First-principles data

Formula, Symmetry, System, Functional, Remark, Result, measured
La2Ni2In, Cmmm, -, PBEsol with the coupling to phonons, -, Sommerfeld coefficient 12.63 mJ/(mol K²), "La2Ni2In (P4/mbm): Sommerfeld coefficient 13 mJ/(mol K²) (from 1 to 4 K, from the heat capacity, on single crystals)"
Li2ZrN2, P-3m1, -, "r2SCAN, harmonic", -, edge wavenumber ratio ν_high/ν_low for the first gap in the r2SCAN lattice vibration spectrum (1 in the absence of a gap) 1; maximum phonon wavenumber at the r2SCAN level 702 1/cm; lowest zone-centre optical mode frequency calculated with r2SCAN (negative if imaginary) 200 1/cm; harmonic heat capacity C_V at 298 K (r2SCAN) 88.5 J/(mol K), -
MgPdO3, R-3, temperature: 300, "PET-OMAD, anharmonic (SCPH), at 300 K, on a structure that the potential relaxed and DFT didn't", -, volume at 300 K from SCPH with a machine-learned potential 10.62 A^3/atom; vibrational entropy at 300 K from SCPH with a machine-learning potential 78.0 J/(mol K), -
rock-salt ScS, Fm-3m, -, DFT-PBEsol, -, average linear thermal expansion coefficient at 300 K 12.43 ppm/K; Gruneisen gamma at 300 K 1.873; Cp (300 K) 46.36 J/(mol K); S(298.15 K) 52.86 J/(mol K), -
CuMg2SbS4, R3m, -, "a learned potential, harmonic, on a structure that the potential relaxed and DFT didn't", -, "upper-to-lower edge frequency ratio of the lowest phonon band gap (machine-learning potential, 1 if no gap) 1; vibrational zero-point energy calculated with a machine learning force field 35.0 meV per atom; MLIP vibrational entropy S_vib at 298 K 252.0 J/(mol K)", -
wurtzite AlN, P63mc, -, DFT-PBEsol, -, average linear thermal expansion coefficient at 300 K 2.931 ppm/K; Gruneisen gamma at 300 K 0.732; Cp (300 K) 30.60 J/(mol K); S(298.15 K) 20.82 J/(mol K), "linear thermal expansion coefficient 4.6 10⁻⁶/K (hexagonal), heat capacity 30.2 J/(mol K) (300 K, tabulated as constant-volume specific heat), standard entropy 20.2 J/(mol K) (single crystal, 298 K)"
Na, Im-3m, -, PET-OMAD-S (machine-learned potential), doubtful, average linear thermal expansion coefficient at 300 K 57.95 ppm/K; Gruneisen gamma at 300 K 1.238; Cp (300 K) 26.13 J/(mol K); S(298.15 K) 49.00 J/(mol K), "linear thermal expansion coefficient 72 10⁻⁶/K (bcc, 298 K), Grüneisen parameter 1.3, heat capacity 28.2 J/(mol K) (300 K), standard entropy 51.2 J/(mol K) (298 K)"
Ti3SiRu4, Im-3m, -, DFT-PBEsol, -, average linear thermal expansion coefficient at 300 K 6.581 ppm/K; Gruneisen gamma at 300 K 1.780; Cp (300 K) 182.08 J/(mol K); S(298.15 K) 199.60 J/(mol K), -
KBe2P2, I4/mmm, element: K, "PBEsol, harmonic, at constant volume", -, vibrational heat capacity at 298 K from PBEsol harmonic phonon calculations 102.5 J/(mol K), -
YNi2Pt3, Imma, element: Y, "a learned potential, harmonic, on a structure that the potential relaxed and DFT didn't", -, "upper-to-lower edge frequency ratio of the lowest phonon band gap (machine-learning potential, 1 if no gap) 1.14; vibrational zero-point energy calculated with a machine learning force field 27.6 meV per atom; MLIP vibrational entropy S_vib at 298 K 225.0 J/(mol K); average vibrational frequency of Y from a machine-learning potential 107 1/cm; rms displacement of Y along one axis at 298 K from a machine-learned potential 0.096 Å", -
ordered NaI0.25Cl0.75, Pm-3m, -, PET-OMAD-S (machine-learned potential), -, average linear thermal expansion coefficient at 300 K 45.64 ppm/K; Gruneisen gamma at 300 K 1.866; Cp (300 K) 52.10 J/(mol K); S(298.15 K) 84.80 J/(mol K), -
Li9Zn2P2F7, P4/nmm, -, "a learned potential, quasi-harmonic to first order, at constant pressure, on a structure that the potential relaxed and DFT didn't", -, C_p at 300 K (MLIP) 434 J/(mol K), -